Computed values

Be<sub>2</sub>Li<sub>10</sub>O<sub>7</sub> (C2) by DFT (PBE) → density 2.10 g/cm³, energy above competing phases 61 meV/atom, cohesive energy 4.36 eV/atom
Ba3YbB8S16 (P422), temperature: 300 by Boltzmann equation in r2SCAN → mean lattice thermal conductivity at 300 K by the Boltzmann equation in r2SCAN 6.19 W/(m K), lattice thermal conductivity in r2SCAN at 300 K in the worst direction 1.77 W/(m K), ratio of the lattice thermal conductivity in r2SCAN at 300 K in the best direction to that in the worst 8.5, mean width of the phonons, as a share of their frequency, in r2SCAN at 300 K 1.6 %, share of the lattice thermal conductivity that is tunnelling between modes at 300 K by the Boltzmann equation in r2SCAN 5 %
Ta<sub>3</sub>Br<sub>8</sub> (P-3m1), ultrathin sheet, 1-layer slab by PBE+D3(BJ) → cleavage energy 0.3 J/m²
zincblende ZnO by MACE-MPA-0 (machine-learned potential) → volume 12 Å³ per atom; vs experimental value: ZnO (P63mc): volume = 11.90 Å³/atom (298 K, diffraction)
Ba<sub>2</sub>N (R-3m) by PET-MAD-S 1.6 (machine-learned potential) → volume 34 Å³ per atom; vs experimental value: volume = 35.03 Å³/atom (293 K, diffraction)
TmIn2 (Cmmm) by r2SCAN meta-GGA → volume 24 Å³ per atom
NaRb<sub>6</sub>O<sub>2</sub>I (Fm-3m) by r2SCAN+rVV10 → calculated band gap 1.0 eV
ScN (P63mc), on the lattice of GaN by PBE0 → calculated band gap 4.8 eV; vs experimental value: unstrained ScN (Fm-3m): band gap = 0.9 eV
ordered Sn<sub>0.5</sub>Ge<sub>0.5</sub>Se<sub>0.5</sub>Te<sub>0.5</sub> (R3m) by DFT (PBE) → formation energy -0.3 eV per atom
Ge2Sn (I41/amd) by DFT (PBEsol) → elastic constant C33 88.95 GPa, elastic constant C44 41.81 GPa, Poisson's ratio (Hill average) 0.253, Vickers hardness (empirical estimate) 4.996 GPa, longitudinal speed of sound in a polycrystal 4.272 km/s, transverse speed of sound in a polycrystal 2.457 km/s
AlB2-type HfB<sub>2</sub> (P6/mmm) by PBE+SOC → volume 10 Å³ per atom; vs experimental value: volume = 9.90 Å³/atom (diffraction)
MnKCl<sub>3</sub> (P4/mbm) by r2SCAN meta-GGA → volume 25 Å³ per atom
MgGeN<sub>2</sub> (R3m), +1.2% (0001) biaxial strain by PET-MAD-S 1.6 (machine-learned potential) → energy relative to the unstrained cell 3.761 meV/atom, mean in-plane stress, positive in tension 4.020 GPa
Ge<sub>2</sub>Sb<sub>2</sub>S<sub>5</sub>, ultrathin sheet, bilayer, one layer rotated by 180°, S directly above S by PBE0@PBE → calculated smallest direct gap 1.480 eV
perovskite-type Rh<sub>3</sub>YB (Pm-3m) by DFT (PBEsol) → density 9.491 g/cm³, mean distance to the nearest neighbour 2.247 Å, lattice constant a 4.150 Å, mean distance from the Y site to its 12 nearest neighbours 2.934 Å; vs experimental value: a = 4.165 Å (300 K, powder X-ray diffraction)
B<sub>2</sub>AsSb (P-4m2), +1.2% (001) biaxial strain by DFT (PBEsol) → lowest optical phonon at the zone centre (negative if imaginary) 153.8 cm⁻¹
RhSr (Pnma) by r2SCAN meta-GGA → volume 27 Å³ per atom
stishovite (SiO2) (P42/mnm), element: Si, hole: whole by r2SCAN meta-GGA → distance of the first peak above the first inflection 0.6 eV
GaPt<sub>4</sub>Li<sub>8</sub>Sb<sub>3</sub> (P-43m) by r2SCAN meta-GGA → share of sunlight that a flat surface absorbs 31 %, plasmonic quality −ε1/ε2 at 633 nm 2.61, reflectance at 633 nm 80 %, transmittance of daylight through a film 10 nm thick 72 %, contrast of the reflectance between polarisations at 633 nm 0 points, ratio of the second-greatest to the greatest of the three principal plasma energies 1
Th<sub>2</sub>SrGeSe<sub>3</sub> (Cc) by r2SCAN+rVV10 → magnetic moment 0.0 μB per atom
Tl2PtBr4 (I4/mmm), gap: HSE06, wavelength: 589, thickness: 500 by r2SCAN with independent particles and HSE06's gap → electronic permittivity by independent particles 4.38
Ta5RuB4 (P4/m) by DFT (PBE) → density 14.16 g/cm³, energy above competing phases 59 meV/atom, cohesive energy 7.90 eV/atom, states at Fermi level 0.50 per eV per atom
PrFeO3 (I4/mmm) by r2SCAN meta-GGA → density 6.82 g/cm³, energy above competing phases 59 meV/atom; vs experimental value: PrFeO3 (perovskite, Pnma): density = 6.789 g/cm³ (from unit-cell volume)
jervisite (ScNaSi<sub>2</sub>O<sub>6</sub>) by r2SCAN meta-GGA → bulk modulus 112 GPa
La<sub>2</sub>Na<sub>2</sub>Si<sub>3</sub>O<sub>10</sub> (I4/mmm), (001) biaxial strain, ε<sub>∥</sub> = -2.4%, ε<sub>⊥</sub> = 0 by DFT (PBEsol) → hole mass (harmonic mean over directions) 1.235 m_e, energy relative to the unstrained cell 18.17 meV/atom, mean in-plane stress, positive in tension -12.15 GPa
MnZnS<sub>2</sub> (Pmc2<sub>1</sub>) by r2SCAN meta-GGA → density 3.73 g/cm³, energy above competing phases 11 meV/atom, cohesive energy 3.69 eV/atom
MoSSe (P-3m1), sheet, 3 layers by PBE+D3(BJ) → cleavage energy 0.6 J/m²
ZrAg<sub>4</sub>S<sub>4</sub> (P-43m) by HSEsol → calculated band gap 1.5 eV
Ga<sub>2</sub>BeO<sub>4</sub> (I-42d) by HSE06 hybrid DFT → calculated least direct gap 4.76 eV
MoN2 (P-6m2), (10-12) surface by r2SCAN+rVV10 (remark: may be polar) → surface energy 2.8 J/m²
PbRh<sub>3</sub>CsS<sub>2</sub> (R-3m) by r2SCAN, from the Fermi surface → mean plasma frequency 1.68 eV
ZrTl<sub>4</sub>O<sub>4</sub> (C2/m) by HSE06 hybrid DFT → calculated least direct gap 2.07 eV